Computed values

Compound  Space group  Case  Functional  Remark  Result  measured
cubic Tc$_2$Dy$_2$O$_7$  Fd-3m, no. 227  -  r2SCAN  -  C$_{11}$ 338 GPa; C$_{12}$ 142 GPa; C$_{44}$ 107 GPa  -
rhombohedral IrSc$_6$O$_{12}$  R-3, no. 148  -  r2SCAN  -  occupation n_3d per Sc atom 1.2; occupied Sc 3d band centre relative to the VBM -2.93 eV; occupation n_5d per Ir atom 6.0; occupied Ir 5d band centre relative to the VBM -4.97 eV; occupation n_2p per O atom 4.9; occupied O 2p band centre relative to the VBM -2.56 eV  -
rhombohedral SnPbTe$_2$  R3m, no. 160  -  PBEsol  doubtful: the gap is so narrow that the bands may be crossed or inverted  computed E$_g$ 0.04 eV  -
tetragonal BiIn$_2$As  I-42d, no. 122  -  r2SCAN+rVV10  -  width of the hyperbolic energy window 0.00 eV; chroma √(a*² + b*²) 4; lightness index L* 69; a* (+ red, − green) 3; b* color value (+ yellow, − blue) 3; solar absorptance α$_s$ (flat surface) 58 %  -
tetragonal TiBaO  P4/nmm, no. 129  -  r2SCAN  -  density ρ 5.33 g cm⁻³; decomposition energy (negative if stable) 251 meV/atom; cohesive energy of the solid 4.89 eV/atom; total density of states (TDOS) at E$_F$ 0.48 per eV per atom  -
monoclinic Mo$_2$KO$_2$Cl$_7$(010) surface  C2/c, no. 15  terminated by Cl (out of KCl$_3$) over O$_2$Cl$_2$, 2 Mo, 2 Cl, KCl$_2$ (out of KCl$_3$) and KCl$_3$, from the bulk band edges  r2SCAN+U+rVV10  -  surface ionization potential (IP) 7.57 eV  -
Na2PuCl5  Cmcm, #63  -  r2SCAN+rVV10  -  atomic volume 30.3 Å3/atom  -
hexagonal AuCN  P6mm, no. 183  -  RPA@r2SCAN  -  formation energy from the elements 0.45 eV/atom  -
monoclinic K$_2$CN$_4$O$_5$  P2$_1$/c, no. 14  -  r2SCAN  -  mean Bader atomic volume of potassium 19.7 Å³; mean Bader atomic volume of carbon 4.5 Å³; mean Bader atomic volume of nitrogen 10.3 Å³; mean Bader atomic volume of oxygen 15.9 Å³  -
Rb2HgNpCl6  R3  -  r2SCAN+U  -  J$_s$ 0.086 T  -
tetragonal Ga$_4$Zn$_3$PdBa$_2$  P-4m2, no. 115  -  r2SCAN  -  Ba 5d partial density of states at the Fermi level per eV per Ba atom 0.54; Pd 4d partial density of states at the Fermi level per eV per Pd atom 0.21; Zn 3d partial density of states at the Fermi level per eV per Zn atom 0.013; Ga 4s partial density of states at the Fermi level per eV per Ga atom 0.046; Ga 4p partial density of states at the Fermi level per eV per Ga atom 0.48  -
CaSiAs2  I-42d  -  r2SCAN  -  m$_e$* (DOS) 1.3 m₀; N$_C$ (300 K) 3.6e+19 per cm³; E$_{CB2}$ − E$_{CB1}$ 0.31 eV; m$_h$ 0.36 m₀; hole DOS mass m$_{dh}$ 0.39 m₀; effective density of states in the valence band at 300 K 6.2e+18 per cm³  -
2D heterostructure PtSSe/PtTe$_2$  -  -  r2SCAN+rVV10  -  interlayer binding energy per unit area 14.61 meV/Å^2; vertical distance between the layers 3.594 Å; interface dipole potential step 0.055 eV  -
rhombohedral ZnSiAs$_2$  R3m, no. 160  -  r2SCAN  -  DOS-weighted average phonon frequency ω$_{av}$ 203 cm^-1; Debye temperature from the first moment of the phonon density of states 389 K; largest phonon DOS gap 76 cm^-1; vibrational zero-point energy 37.7 meV/atom; gravimetric heat capacity at constant volume (298 K) 0.372 J/g·K  ZnSiAs2 (chalcopyrite, I-42d): Debye temperature 347 K (calorimetric, 0 K value, low-temperature specific heat)
8H-SiC  P6$_3$mc, no. 186  B-for-C substitution, site 2b at 1/3 2/3 0.22  r2SCAN with HSE06 band edges  -  emission linewidth at 300 K for electron capture by the 0 charge state 0.42 eV  -
MgZnSeTe  R3m  Sb substituting for Se, 1 in 7  PBEsol  -  substitutional energy 3.05 eV  -
tetragonal In$_6$Er$_{11}$Ge$_4$  I4/mmm, no. 139  -  r2SCAN  -  N(E$_F$) 0.38 per eV per atom  -
ErNiO3  P21/c  -  r2SCAN+U shifted to the HSE06 gap  -  static refractive index n(0) 3.24; electronic contribution to the dielectric constant 10.5; refractive index n (λ = 589 nm) 2.36; zero-frequency electronic birefringence Δn(0) 0.171; Δn at 589 nm 0.192; direct absorption edge (α = 1 μm⁻¹) 1.35 eV  -
rhombohedral Ga$_3$In$_2$  R-3m, no. 166  -  r2SCAN  -  bare intraband plasma frequency ħω_p 9.61 eV; lowest unscreened intraband plasma energy over electric-field directions 8.50 eV; energy of the lowest plasmon mode 12.36 eV; localised surface plasmon Q factor (−ε$_1$/ε$_2$) for 633 nm light 1.2; solar absorptivity of the opaque material 15 %; visible transmittance T$_{vis}$ at a film thickness of 10 nm 10 %  -
monoclinic Bi$_2$Te$_4$O$_{11}$  -  interstitial Bi  DD-RSH-CAM  -  (-/2-) defect level above the top of the valence band 3.42 eV; (-/2-) defect level below the bottom of the conduction band 1.41 eV  -
RaSn2Cl6  C2/m  -  r2SCAN+rVV10  -  mean Bader atomic volume of radium 30.7 Å³; mean Bader atomic volume of tin 26.1 Å³; mean Bader atomic volume of chlorine 31.1 Å³  -
tetragonal Zn$_2$Ag$_9$Mg  P4/mmm, no. 123  -  r2SCAN  -  bare intraband plasma frequency ħω_p 8.31 eV; lowest unscreened intraband plasma energy over electric-field directions 8.21 eV; localised surface plasmon Q factor (−ε$_1$/ε$_2$) for 633 nm light 5.9; solar absorptivity of the opaque material 13 %; visible transmittance T$_{vis}$ at a film thickness of 10 nm 51 %; spectral width of the hyperbolic regime 0.00 eV  -
CdI2-type FeI$_2$  -  -  r2SCANh  -  Fe spin magnetic moment m$_s$ 3.61 μB  ordered moment 3.7 μB (for Fe)
tetragonal NbAl$_2$BaO$_6$  I-42m, no. 121  at 2 GPa  r2SCAN  -  atomic volume 10.5 Å3/atom  -
monoclinic In$_4$ScCl$_7$  C2/m, no. 12  -  r2SCAN+rVV10 shifted to the HSE06 gap  -  computed energy difference ΔE (absorption onset minus band gap) 0.11 eV; direct absorption edge (α = 10 μm⁻¹) 3.69 eV; absorption coefficient at 589 nm from direct transitions 0.00 per μm; ideal solar cell efficiency for a 0.5 μm thick absorber with direct absorption only 10.4 %  -
triclinic PtHf$_3$Se$_8$  P1, no. 1  P1 order  r2SCAN+D3(BJ)  doubtful: a label or description may not fit the structure that was computed  computed E$_g$ 0.44 eV  -
SrAu2In5  Immm  -  r2SCAN  -  N(E$_F$) 0.34 per eV per atom  -
trigonal Cu$_7$PtPd$_4$  P-3m1, no. 164  -  r2SCAN  -  Pd 4d partial density of states at the Fermi level per eV per Pd atom 0.63; Pt 5d partial density of states at the Fermi level per eV per Pt atom 0.47; Cu 3d partial density of states at the Fermi level per eV per Cu atom 0.10  -
Sb/amorphous HfSiO$_4$ stack  -  -  r2SCAN  a learned potential made the glass  metal work function after separation from the dielectric 4.27 eV; work of adhesion W$_{ad}$ for rigid separation 0.174 J m-2  -
trigonal BiGeSbO$_6$  P312, no. 149  -  r2SCAN  -  powder d$_{eff}$ 0.48 pm/V; d$_{max}$ for E(2ω) ∥ E(ω) 0.69 pm/V; Miller's ratio 0.010 pm/V  -
stannite-type SnZnCu$_2$Se$_4$  -  Cu-on-Zn antisite, in the growth that favours it most  r2SCAN with HSE06 band edges  -  defect formation energy at the valence band maximum (q = 0) 0.52 eV; defect formation energy at the valence band maximum (q = -1) 0.56 eV  -
monoclinic SnFe$_2$I$_8$  C2/m, no. 12  -  HSE06  -  computed E$_g$ 1.63 eV  -